First-principles data

Task: estimate the BLYP+D3(BJ) result for Zn2MgO3 in I4/mmm (under 3 GPa pressure).
Answer: calculated energy gap 1.83 eV
As measured, Zn2MgO3 (alloy, P63mc) has a band gap of 3.99 eV (film, optical transmission).

Task: estimate the HSE06 result for HfAl2Ba3O8 in P-3m1.
Answer: calculated energy gap 5.51 eV

Q: What does r2SCAN give for FeMnZr2Si2 in Pmc2_1 (remark: the magnetic order is undecided)?
A: The site magnetic moment (max.) is 3.02 μ_B, the magnetisation μ_0M is 0.00 T, the magnitude of the spin polarization at the Fermi level is 0.00 % and the E(lowest non-FM order) − E(FM) is -2 meV per magnetic atom.

Q: What does HSE06+SOC give for SnCdAg2S4 in Pmn2_1?
A: The undoped thermopower S at 900 K with relaxation time inversely proportional to the DOS is -786 μV K⁻¹.

Task: estimate the MS-B86bl result for Pb4Te2BrCl3 in Cm (remark: doubtful: it includes the strain energy of another functional's geometry).
Answer: formation energy from the elements -0.70 eV/atom

Task: estimate the r2SCAN+U result for AgNiF3 in R-3.
Answer: E_above_hull 39 meV per atom and ρ_calc 5.52 g cm⁻³

Q: What does r2SCAN give for InIrZrMg in F-43m?
A: The distance between the nearest magnesium and indium atoms is 2.86 Å, the distance between the nearest magnesium and zirconium atoms is 2.86 Å and the distance between the nearest zirconium and iridium atoms is 2.86 Å.

Q: What does HSE06 give for Ge4SSeTe2 in R3m (-1.5% biaxial strain in the (0001) plane)?
A: The calculated energy gap is 0.36 eV.